Calculated properties

Within HSE06, RbMoBr3Cl3 in Cm is found to have a maximum absolute site-projected moment within Mo spheres of 0.72 μ_B.
Within HSE06, LiTl2VBr6 in P-1, No. 2 is found to have a maximum absolute site-projected moment within V spheres of 1.83 μ_B.
Sr4MnRe2O12 in R-3m, No. 166 was studied in HSE06, where its maximum absolute site-projected moment within Mn spheres equals 4.10 μ_B.
Li2AgF4 in C2/c, No. 15 was studied in HSE06, where its maximum absolute site-projected moment within Ag spheres equals 0.62 μ_B.
AcNiH4 in P2_1/m, No. 11 was studied in HSE06, where its maximum absolute site-projected moment within Ni spheres equals 0.68 μ_B.
SrCu2GaS4 in I-42m, No. 121 was studied in HSE06, where its maximum absolute site-projected moment within Cu spheres equals 0.22 μ_B.
FrNaHgF6 in P312, No. 149 was studied in HSE06, where its maximum absolute site-projected moment within Hg spheres equals 0.60 μ_B and its maximum absolute site-projected moment within F spheres equals 0.24 μ_B.
Within HSE06, CoFeCrO4 in Imma is found to have a maximum absolute site-projected moment within Fe spheres of 3.79 μ_B, a maximum absolute site-projected moment within Co spheres of 2.56 μ_B and a maximum absolute site-projected moment within Cr spheres of 2.42 μ_B.
Within HSE06, Ca2NiAsO6 in P2_1/m, No. 11 is found to have a maximum absolute site-projected moment within Ni spheres of 1.08 μ_B and a maximum absolute site-projected moment within O spheres of 0.16 μ_B.
Within HSE06, K3ZnF6 in P-1, No. 2 is found to have a maximum absolute site-projected moment within Zn spheres of 0.33 μ_B and a maximum absolute site-projected moment within F spheres of 0.20 μ_B.
Within HSE06, Tl2HgUI6 in P1, No. 1 is found to have a maximum absolute site-projected moment within U spheres of 2.04 μ_B.
Fr4TcO5 in I4, No. 79 was studied in HSE06, where its maximum absolute site-projected moment within Tc spheres equals 0.46 μ_B.
MgMnGeO4 in Imma, No. 74 was studied in HSE06, where its maximum absolute site-projected moment within Mn spheres equals 4.18 μ_B.
Mn5O8 in C2/m, No. 12 was studied in HSE06, where its maximum absolute site-projected moment within Mn spheres equals 4.13 μ_B. In experiments on it, the ordered moment is 3.8 μB (for Mn, 9 K, neutron powder diffraction).
Within HSE06, Mn6VO12 in R-3, No. 148 is found to have a maximum absolute site-projected moment within Mn spheres of 3.30 μ_B and a maximum absolute site-projected moment within V spheres of 0.23 μ_B.
Within HSE06, Ba2MgV2Si4O14 in P1, No. 1 is found to have a maximum absolute site-projected moment within V spheres of 1.47 μ_B.
brownmillerite-type Ca2Co2O5 in Pbcm, No. 57 was studied in HSE06, where its maximum absolute site-projected moment within Co spheres equals 2.84 μ_B and its maximum absolute site-projected moment within O spheres equals 0.28 μ_B.
Within HSE06, K3Ag2NiCl9 in P-3m1, No. 164 is found to have a maximum absolute site-projected moment within Ni spheres of 1.59 μ_B.
Within HSE06, Cr2Ti3Sn(PO4)6 in P1, No. 1 is found to have a maximum absolute site-projected moment within Cr spheres of 3.27 μ_B and a maximum absolute site-projected moment within Ti spheres of 0.69 μ_B.
Within HSE06, Cs2MnBr2Cl4 in I4/mmm, No. 139 is found to have a maximum absolute site-projected moment within Mn spheres of 3.29 μ_B.
Within HSE06, Co(AsF6)2 in P-1, No. 2 is found to have a maximum absolute site-projected moment within Co spheres of 2.67 μ_B.
Within HSE06, Na4Sc3MoO8 in R-3m, No. 166 is found to have a maximum absolute site-projected moment within Mo spheres of 1.72 μ_B.
CeHg2In3Br6 in C2/m was studied in HSE06, where its maximum absolute site-projected moment within Ce spheres equals 0.99 μ_B.
LiAu2F8 in C2/m, No. 12 was studied in HSE06, where its maximum absolute site-projected moment within Au spheres equals 0.19 μ_B and its maximum absolute site-projected moment within F spheres equals 0.15 μ_B.
Within HSE06, CaNiPdO4 in Imma, No. 74 is found to have a maximum absolute site-projected moment within Ni spheres of 1.71 μ_B.
Within HSE06, CoAs in P6_3/mmc, No. 194 is found to have a maximum absolute site-projected moment within Co spheres of 1.36 μ_B.
Within HSE06, Cd2FeI6 in C2/m, No. 12 is found to have a maximum absolute site-projected moment within Fe spheres of 3.67 μ_B.
Within HSE06, Na3UI2Cl6 in C2/m is found to have a maximum absolute site-projected moment within U spheres of 1.08 μ_B.
CsNiTc2O8 in P-1, No. 2 was studied in HSE06, where its maximum absolute site-projected moment within Ni spheres equals 1.66 μ_B and its maximum absolute site-projected moment within Tc spheres equals 0.20 μ_B.
Within HSE06, NaCeCuCl6 in C2/c, No. 15 is found to have a maximum absolute site-projected moment within Ce spheres of 0.97 μ_B and a maximum absolute site-projected moment within Cu spheres of 0.70 μ_B.
Within HSE06, Na4SbO5 in I4 is found to have a maximum absolute site-projected moment within O spheres of 0.24 μ_B.
Within HSE06, K2Co(SeO4)2·2H2O in P-1, No. 2 is found to have a maximum absolute site-projected moment within Co spheres of 2.65 μ_B.